DFT results

Within r2SCAN with HSE06 band edges, Zr3Fe on an a-ZrO2 substrate (remark: a learned potential made the glass; doubtful) is found to have a Schottky barrier to the valence band of 4.23 eV.

Ir5Fe(010) surface (space group Cm) (8.1 Å film) was studied in GGA-PBEsol, where its surface energy σ equals 3.3 J m-2.

high-pressure clinoenstatite (MgSiO3) (space group C2/c) was studied in r²SCAN, where its phonon cutoff frequency equals 1147 cm^-1, its maximum ωLO(Γ) equals 1139 cm^-1, its average phonon frequency ⟨ω⟩ equals 500 cm^-1, its Debye temperature from the mean lattice vibrational frequency equals 960 K, its width of the widest forbidden frequency range between phonon bands equals 82 cm^-1 and its phonon zero-point energy EZP equals 93.0 meV/atom. Experimentally, MgSiO3 (Pbca) has a Debye temperature of 732 K (single crystal, from elastic constants, mean sound speed from measured single-crystal elastic constants).

Within r²SCAN, Pt5Fe3 (space group Ibam) is found to have a formation enthalpy of -0.3 eV per atom.

Within HSE, K3RbN4F2 (space group Cm) is found to have a formation enthalpy of -1.1 eV per atom.

Within r2SCAN+rVV10, BeZnTe2 (space group Pmc21) (at 600 K) is found to have a 50% quantile of the κL-weighted phonon frequency distribution of 42 cm^-1 and a 90% quantile of the κL-weighted phonon frequency distribution of 95 cm^-1.

Within r2SCAN+rVV10, P63/mmc Ta2AlC(0001) on P63/mmc Ta3AlC2(0001), fit 2 is found to have a work of separation per unit area of 5.71 J m-2, a shortest nearest-neighbor distance across the interface of 2.72 Å and a contact potential difference V_CPD of 0.0465 eV.

Within r²SCAN, Zn2AuHf (space group Cmcm) is found to have a product of resistivity and electron mean free path along the least favourable axis of 25.4 ×10⁻¹⁶ Ω m².

ZnCdS2 (space group I-42d) was studied in r²SCAN, where its electron Fröhlich parameter αe equals 0.559, its conduction-band polaron binding energy equals 22 meV, its effective mass of the electron polaron equals 0.19 m₀, its hole–LO-phonon Fröhlich coupling αh equals 1.21, its hole polaron stabilization energy equals 47 meV and its mean energy of the longitudinal polar phonons equals 38 meV.

Within r²SCAN, cubic ReO3 (space group Pm-3m) is found to have a density of states at the Fermi energy including spin-orbit interaction of 0.21 per eV per atom.

Within DFT-LDA, HfCoNiSi2 (space group Cccm) is found to have a near-Fermi-level density of states (DOS, window half-width ≈ 0.2 eV) of 0.586 states/eV per atom.

Au7Pd5 (space group P2/m) was studied in r²SCAN, where its net magnetization equals 0.0 Bohr magnetons per atom.

Within r2SCAN+rVV10 with HSE06 band edges, O on P's site in In3AsP2 (space group Cc) (site 4a at 0.38 0.42 0.13, in the growth that favours it most) is found to have a formation energy (charge +1, Fermi level at VBM) of 0.89 eV, a formation energy (charge 0, Fermi level at VBM) of 1.87 eV and a formation energy (charge -1, Fermi level at VBM) of 3.14 eV.

Within mBEEF, CuInS2 (space group R-3m) (remark: doubtful) is found to have a hole effective mass mh* harmonically averaged over directions of 0.820 m₀. Experimentally, CuInS2 (roquesite, I-42d) has a hole mass of 1.3 m_e (Hall effect).

Within r2SCAN+U+rVV10, C12H18MnO14S2 (space group P-1) is found to have an elastic modulus c45 of 5.9 GPa, an elastic modulus c46 of 4.2 GPa and an elastic modulus c56 of 2.1 GPa.

Within GGA-PBEsol, IrMoNb2 (space group Fm-3m) is found to have a Debye temperature (elastic) of 375.5 K.